Computed values

Crystal & Space group & Case & Theory & Remark & Result & lab value \\
\hline
Sc3GaN(110) slab & Pm-3m & - & DFT-r2SCAN & - & workfunction 2.69 eV & - \\
Rb2CeNpN4 & P2/m & - & DFT-r2SCAN & - & heat of formation -1.02 eV per atom & - \\
Gd5Lu3O12 & I2_12_12_1 & 300 K & DFT-r2SCAN & - & lattice contribution to the thermal conductivity along a within one grain of size 100 nm 4.9 W m⁻¹ K⁻¹; single-grain lattice thermal conductivity κl (b axis, 100 nm grain) 5.0 W m⁻¹ K⁻¹; single-grain lattice thermal conductivity κl (c axis, 100 nm grain) 4.8 W m⁻¹ K⁻¹ & - \\
TiZrVSe6 & R3 & on the lattice of TiZrSnSe6 & rVV10 & - & electronic density of states near the Fermi level (within about 0.2 eV) 0.663 states/eV per atom; spin polarisation of the electronic states near the Fermi level 82.64 %; largest on-site spin moment 1.392 μ_B & - \\
C14H10ClP & P2_1 & - & r2SCAN+rVV10 & - & mh* along b 16 m₀; a-axis hole effective mass 24 m₀ & - \\
Pd2Ge3 & P6_3/mmc & - & DFT-r2SCAN & - & heat of formation -0.21 eV per atom & - \\
Gd3Os & Pnma & - & DFT-r2SCAN & - & volume 27.3 Å^3/atom & - \\
TlNiAlF6 & P312 & - & r2SCAN+U & - & average partial charge on thallium by Bader partitioning 0.93 e; average partial charge on nickel by Bader partitioning 1.49 e; average partial charge on aluminum by Bader partitioning 2.63 e; average partial charge on fluorine by Bader partitioning -0.84 e & - \\
β′-molybdenum trioxide & - & - & DFT-PBEsol & - & volume 13.6 Å^3/atom & volume 13.18 Å³/atom (diffraction) \\
TlMnF4 & C2/c & - & r2SCAN+U & - & net magnetization 0.67 μB/atom & - \\
(COS)(CO2)8 & Cm & - & r2SCAN+D3 & - & K0 8 GPa & - \\
AuSn2Bi & Cmcm & - & r2SCAN+rVV10 & - & interband ε2 at 3 eV 9.8; interband ε2 at 5 eV 4.2 & - \\
SrZn2AlSi & I4mm & - & HSE12s & - & electronic density of states near the Fermi level (within about 0.2 eV) 0.196 states/eV per atom & - \\
ScSbS3 & P2_1/m & - & DFT-r2SCAN & - & crystal density 3.61 g/cm3; energy relative to competing phases 46 meV atom⁻¹; cohesive energy per atom 4.29 eV per atom & - \\
Ti4ZnSbN2 & P-6m2 & - & DFT-r2SCAN & - & Ti 3d contribution to N(EF) in states per eV per Ti atom 1.13; Zn 3d contribution to N(EF) in states per eV per Zn atom 0.010; Sb 5s contribution to N(EF) in states per eV per Sb atom 0.012; Sb 5p contribution to N(EF) in states per eV per Sb atom 0.51; N 2p contribution to N(EF) in states per eV per N atom 0.050 & - \\
BaGe7P12 & R-3 & - & DFT-r2SCAN & - & principal component of the electric field gradient at the barium site -4.03 ×10²¹ V/m²; EFG asymmetry parameter η at the Ba site 0.00; magnitude of the Ba quadrupole coupling constant 23.0 MHz; highest pure quadrupole resonance frequency of barium 11.5 MHz & - \\
PbGeTeS & R3m & - & r2SCAN+rVV10 & - & volume 27.2 Å^3/atom & - \\
baddeleyite-type titanium dioxide & - & - & DFT-HSE06 & - & calculated direct band gap 3.92 eV; calculated band gap with SOC 3.84 eV & TiO2 (anatase, I41/amd): smallest direct gap 3.98 eV (experiment quoted from earlier work); TiO2 (phase not stated): band gap 3.2 eV (pure) \\
wurtz-stannite Ag2ZnSiS4 & - & substitutional F on the S site (F_S), site at 0 0.39 0.85, multiplicity 2, Wyckoff letter a & DFT-HSE06 & - & transition level (+/-) above Ev 2.04 eV; transition level (+/-) below Ec 0.50 eV & - \\
Ge7S2Se2Te3 & Cm & substitutional Ga on the Ge site (Ga_Ge) (site 6 of 7), substituted fraction x = 1/28 & DFT-r2SCAN & - & length of lattice vector a 7.720 angstrom; b 3.991 angstrom; c 22.93 angstrom; doped-site bond distance d_avg, averaged over the 6 nearest neighbours 2.888 angstrom; ΔV_atom/V_atom -0.446 % & - \\
V12NiPt3 & Pmmm & - & DFT-r2SCAN & - & net magnetization 0.00 μB/atom & - \\
Li2Fe2Os2O9 & P-3c1 & - & DFT-r2SCAN & with spin-orbit coupling & energy relative to competing phases 33 meV atom⁻¹ & - \\
FeRhIr4 & Amm2 & - & SCAN & - & net magnetization 0.53 μB/atom & - \\
PtTeO4 & C2/c & - & DFT-HSE06 & - & BTE-calculated κ_latt in the direction of easiest heat flow at 300 K (DFT-HSE06) 11.17 W m⁻¹ K⁻¹ & - \\